{"formula": "CaPbHfTiO6", "sg": "Pm, monoclinic", "xc": "LAK", "remark": "doubtful: the cells may differ in a second way, such as a distortion that only some of them made, so their differences needn't come from the stated change", "calculated lowest direct bandgap [eV]": 3.584}
{"formula": "GaBP2", "sg": "P3m1, trigonal", "case": "under biaxial strain of +3.6% in the (0001) plane, other dimensions fixed", "xc": "HSE06@PBE", "calculated lowest direct bandgap [eV]": 1.472}
{"formula": "zinc-blende gallium phosphide", "sg": "F-43m, cubic", "case": "biaxially strained by -2.25% in the (001) plane", "measured": "unstrained GaP (F-43m): smallest direct gap = 2.78 eV (298 K, at zone centre)", "xc": "GW (G₀W₀@PBE)", "calculated lowest direct bandgap [eV]": 2.917}
{"formula": "BAl2N3", "sg": "P-3m1", "xc": "GGA-PBE", "calculated lowest direct bandgap [eV]": 4.037}
{"formula": "half-Heusler yttrium platinum antimonide", "measured": "band gap = 0.16 eV (high-temperature resistivity)", "xc": "HSE06@PBE", "calculated lowest direct bandgap [eV]": 0.939}
{"formula": "InGa3Al2N6", "sg": "Cm, monoclinic", "case": "ε_[010] = +1%, uniaxial", "xc": "HSE06@PBE", "calculated lowest direct bandgap [eV]": 3.065}
{"formula": "BN", "sg": "P63/mmc", "measured": "BN (hexagonal (layered), P63/mmc): smallest direct gap = 6.42 eV (film, 300 K, photocurrent excitation spectroscopy)", "xc": "GW (G₀W₀@PBE)", "calculated lowest direct bandgap [eV]": 5.924}
{"formula": "Be2C", "sg": "Fm-3m", "case": "-0.8% biaxial strain in the (001) plane", "xc": "GGA-PBEsol", "calculated lowest direct bandgap [eV]": 4.094}